Laboratory data

| compound | unit cell volume, measured |
|---|---|
| Ba3YbB3O9 (P63cm, 96 atoms per cell, diffraction) | 1330 Å³, or 13.85 Å³ per atom |
| NaBH4 (cubic F-43m, F-43m, Z = 4, above 190 K) | 232.4 Å³, or 9.68 Å³ per atom |
| Na2LiAlP2 (Cmce, Z = 8, diffraction) | 911.9 Å³, or 19.00 Å³ per atom |
| BaYb2CoO5 (Pnma, Z = 4, diffraction) | 481.4 Å³, or 13.37 Å³ per atom |
| CoAs3 (Im-3, Z = 8, diffraction) | 552.5 Å³, or 17.26 Å³ per atom |
| Mg2Ge (Fm-3m, 12 atoms per cell, 300 K) | 261.3 Å³, or 21.77 Å³ per atom |
| TaSi2 (hexagonal, P6222, Z = 3, reaction layer in SiC/Ta/SiC diffusion-bonded joint, X-ray diffraction) | 129.1 Å³, or 14.34 Å³ per atom |
| DyNiSn (Pnma, 12 atoms per cell, diffraction) | 243.1 Å³, or 20.26 Å³ per atom |
| ScMn2SbO6 (R3, hexagonal axes, Z = 3, powder, 300 K, combined neutron and X-ray Rietveld refinement) | 347.5 Å³, or 11.58 Å³ per atom |
| Mn4Nb2O9 (P-3c1, 30 atoms per cell, powder, 295 K, X-ray diffraction) | 351.6 Å³, or 11.72 Å³ per atom |
| AlSb (zincblende, F-43m, 8 atoms per cell, 298 K) | 231 Å³, or 28.88 Å³ per atom |
| CdTe (F-43m, Z = 4, 300 K) | 272.9 Å³, or 34.11 Å³ per atom |
| C7H7N2O2 (P-1, 36 atoms per cell, 298 K, diffraction) | 357.6 Å³, or 9.93 Å³ per atom |
| C12H12F6N4Si (P-1, Z = 1, 293 K, diffraction) | 323 Å³, or 9.23 Å³ per atom |
| C9H5ClOS (P-1, Z = 2, 130 K, diffraction) | 380.9 Å³, or 11.20 Å³ per atom |
| Ba3Lu2O5Cl2 (I4/mmm, Z = 2, single crystal, 200 K, single-crystal X-ray diffraction) | 461.3 Å³, or 19.22 Å³ per atom |